We ran r2SCAN on amorphous Zr72Ni22Mo6 (remark: a learned potential made the glass) and found that its vibrational specific heat (harmonic, T = 500 K) is 0.291 J/g·K and its vibrational specific heat (harmonic, T = 600 K) is 0.293 J/g·K. When monoclinic Sc₄Bi₂AsTe (P2/m) is calculated with r2SCAN+rVV10, the 11 component of the elastic stiffness tensor in Voigt notation is 128 GPa, the 12 component of the elastic stiffness tensor in Voigt notation is 38.6 GPa, the 13 component of the elastic stiffness tensor in Voigt notation is 52.5 GPa, the 22 component of the elastic stiffness tensor in Voigt notation is 128 GPa, the 23 component of the elastic stiffness tensor in Voigt notation is 52.5 GPa and the 33 component of the elastic stiffness tensor in Voigt notation is 117 GPa. When the oxygen self-interstitial in tetragonal NaPrO₂ (I4₁/amd) is calculated with r2SCAN with HSE06 band edges, the no-phonon line energy for hole trapping by the defect in charge state -2 is 2.38 eV, the relaxation energy for hole capture in charge state -2 is 1.34 eV, the luminescence band maximum for radiative capture of a hole by the defect with charge -2 is 1.04 eV and the emission FWHM at room temperature for hole capture in charge state -2 is 0.65 eV. We ran PBEsol on tetragonal CSi₃ (P4̄m2) and found that its ΔH_f is 0.20 eV atom⁻¹. We ran r2SCAN+U+rVV10 on orthorhombic TlMo₂O₂Cl₇ (Pmmn) and found that its EFG tensor eigenvalue V_zz for O is -4.54 ×10²¹ V/m², its EFG asymmetry (O) is 0.06, its absolute value of the nuclear quadrupole coupling constant of oxygen is 2.81 MHz and its position of the highest-frequency peak in the oxygen NQR spectrum is 0.842 MHz. When Sc5Ni2Bi (P4/mmm) is calculated with r2SCAN+rVV10, the total magnetic moment per atom is 0.32 μB/atom. When trigonal Cd₃Se₂Te (P3m1) is calculated with Stillinger-Weber (force field), the lowest ω_opt(Γ) (< 0 if imaginary) is 30.00 cm⁻¹. When trigonal Zn₈TeSe₄S₃ (P3m1) is calculated with r2SCAN, the rigidity modulus is 30 GPa and the modulus of elasticity is 79 GPa. We ran HSE06+D3 on xenotime-type lutetium phosphate and found that its calculated band-gap energy is 8.16 eV. When it is measured, the band gap is 8.27 eV (approximate). When monoclinic VB₃ (C2/m) (spin-orbit: if heavy) is calculated with isotropic Eliashberg theory in r2SCAN, the superconducting T_c within the isotropic approximation to Eliashberg theory is 0.0 K. We ran r2SCAN on the (110) surface of Ag3BiSe4 (C2/m) (ending in half a plane of Ag over 2 Se) and found that its half the trace of the surface stress tensor (tensile positive) is -0.2 N/m. We ran r2SCAN+rVV10 on Fm-3m Co2MnGe(100) on F-43m AlP(100), fit 2 (remark: this method failed a lab check: work of separation) and found that its ideal work of separation is 3.62 J/m². We ran r2SCAN+rVV10 on orthorhombic Rb₂NaScSb₂ (Ibam) and found that its EFG tensor eigenvalue V_zz for Sb is 8.28 ×10²¹ V/m², its EFG asymmetry (Sb) is 0.04, its absolute value of the nuclear quadrupole coupling constant of antimony is 109 MHz and its position of the highest-frequency peak in the antimony NQR spectrum is 32.6 MHz. We ran r2SCAN on an amorphous SiO₂–HfO₂ dielectric stack incorporating a layer of Pr–Sr–O with cation fractions of 50% Pr and 50% Sr (remark: a learned potential made the glass) and found that its threshold voltage shift is -0.913 V, its added stack thickness Δt is 2.67 angstrom and its per-cation energy referenced to the corresponding crystalline oxide is -0.765 eV. We ran HSE06 on r-boron nitride (R3m) and found that its calculated maximum gap around the Fermi energy is 5.410 eV and its calculated energy separation between the highest filled and lowest empty states is 5.410 eV. When BN (R3m) is measured, the optical gap is 5.95 eV (3-layer polytype, 8 K, micro-photoluminescence). When cubic lithium magnesium nitride (LiMgN) (F4̄3m) is calculated with r2SCAN+rVV10 (remark: doubtful: it includes the strain energy of another functional's geometry), the ΔH_f is -0.85 eV atom⁻¹.